Calculated properties

InB4O7 [No. 31] | r²SCAN | incompressibility 144 GPa
Y3FeGa3Sn2 [P-62m] | r²SCAN | incompressibility 73 GPa
Hf3Re2In [No. 123] | r²SCAN | incompressibility 158 GPa
KB21H18 [C2] | r²SCAN | incompressibility 10 GPa
Ru2AlSi [No. 225] | r²SCAN | incompressibility 259 GPa
TiWMn2Fe2Si2 [I-42d] | r²SCAN | incompressibility 272 GPa
H [P63/mmc] | r²SCAN+rVV10 | incompressibility 1 GPa; vs experiment: H2 (solid, P63/mmc): bulk modulus = 0.2 GPa (isothermal)
BeSc2SiO6 [No. 14] | r²SCAN | incompressibility 232 GPa
Zn2GeSiN4 [I-4] | PET-MAD-S 1.6 (machine-learned potential) | incompressibility 192 GPa
MnGaF5·2H2O [No. 74] | r²SCAN+U | incompressibility 62 GPa
Ti2PdSn [No. 123] | r²SCAN | incompressibility 135 GPa
alpha-Ni2P2O7 [No. 14] | r²SCAN+U | incompressibility 138 GPa
Ti3MoIr [No. 63] | r²SCAN | incompressibility 179 GPa
LiTiIrSn [No. 216], with the lattice vectors of LiHfIrSn | BLYP | incompressibility 96 GPa
Ca2Rh2GaSn3 [Cm] | r²SCAN | incompressibility 74 GPa
Sr4ZnGa2 [I4/mmm] | r²SCAN | incompressibility 26 GPa
LaInGaSn [No. 47] | r²SCAN | incompressibility 59 GPa
LiScSe2 [No. 227] | r²SCAN+rVV10 | incompressibility 53 GPa
C9H6O8Pb2 [No. 2] | r²SCAN+rVV10 | incompressibility 30 GPa
YLF (LiYF4) | PBE+D3 | incompressibility 83 GPa; vs experiment: bulk modulus = 81 GPa (Voigt average of ultrasonic elastic constants)
HfZn3 [No. 221] | r²SCAN | incompressibility 113 GPa
Ta2IrCo3 [No. 166] | PET-OMat-S (machine-learned potential) | incompressibility 245 GPa
LuRu3B [Pm-3m] | SevenNet-l3i5 (machine-learned potential) | incompressibility 192 GPa
Au2TiIn [Fm-3m] | r²SCAN | incompressibility 133 GPa
Rb2K2Sr3CaP4 [Fmm2] | MACE-MPA-0+D3(BJ) (machine-learned potential) | incompressibility 25 GPa
Mg8Au2In3 [Cmmm] | r²SCAN | incompressibility 49 GPa
Co3PdSb12 [R-3] | r²SCAN | incompressibility 87 GPa
Co2Ni2Rh [No. 12] | r²SCAN | incompressibility 226 GPa
Rh3B2 [Fdd2] | r²SCAN | incompressibility 244 GPa
C20H16Br2 [No. 2] | r²SCAN+rVV10 | incompressibility 12 GPa
Cu2CoIrS4 [No. 6] | GGA-PBEsol | incompressibility 119 GPa
HfTa4Nb5 [No. 123] | r²SCAN | incompressibility 173 GPa